How well do first-principles methods describe hcp Y?

Heat capacity at 300 K. Calculations give 24.54 J/(K mol Y) with PET-OMAD-S (machine-learned potential) and 25.74 J/(K mol Y) with DFT-PBEsol. Measurements give 26.5 J/(mol K) (heat capacity, 293 K), 26.4 J/(mol K) (heat capacity, hcp, 293 K) and 26.53 J/(mol K) (heat capacity, hexagonal).

Poisson's ratio. Calculations give 0.231 with RPBE, 0.236 with DFT-PBE, 0.204 with HSE06+D3, 0.232 with revPBE, 0.213 with MS2, 0.243 with DFT (r2SCAN), 0.257 with DFT (LDA), 0.239 with DFT-PBEsol, 0.237 with rVV10, 0.222 with LAK, 0.206 with hybrid DFT (HSE06), 0.268 with MACE-MPA-0 (machine-learned potential), 0.229 with revTPSS and 0.197 with PBE0. In the lab it is 0.243 (polycrystal, 295 K), 0.246 (hcp), 0.265 (hcp) and 0.27 (α).

Lattice constant c. Calculations give 5.836 Å with r²SCAN+D3, 5.511 Å with DFT (LDA), 5.59 Å with DFT-PBEsol, 5.861 Å with r²SCAN+D4, 5.918 Å with r²SCAN0, 5.676 Å with DFT-PBE, 5.886 Å with hybrid DFT (HSE06), 5.605 Å with vdW-DF3-opt2, 5.85 Å with r²SCAN+rVV10, 5.881 Å with PBE0, 5.717 Å with BLYP, 5.721 Å with HSE06+D3, 5.609 Å with optB86b-vdW and 5.7 Å with DFT (r2SCAN). In the lab it is 5.731 Å and 5.761 Å (hcp).

Longitudinal speed of sound. Calculations give 4.1 km/s with RPBE, 4.19 km/s with SCAN, 4.1 km/s with revPBE, 4.17 km/s with revTPSS, 4.05 km/s with MACE-MPA-0 (machine-learned potential), 4.32 km/s with MS2, 4.126 km/s with DFT-PBE, 4.42 km/s with LAK, 4.07 km/s with DFT-PBEsol, 3.97 km/s with DFT (LDA), 3.97 km/s with rev-vdW-DF2, 4.04 km/s with BLYP, 4.07 km/s with BEEF-vdW and 4.098 km/s with DFT (r2SCAN). In the lab it is 4.1 km/s (293 K).

Density. Calculations give 4.402 g/cm³ with DFT (r2SCAN), 4.497 g/cm³ with DFT-PBE and 4.722 g/cm³ with DFT-PBEsol. In the lab it is 4.47 g/cm³.

Resistivity at 300 K. Calculations give 50.96 μΩ cm with DFT-PBEsol and 60.55 μΩ cm with DFT (r2SCAN). Experiment gives 57 μΩ cm (298 K), 58.5 μΩ cm (295 K, ideal, residual resistivity subtracted) and 59.6 μΩ cm (hcp, 298 K).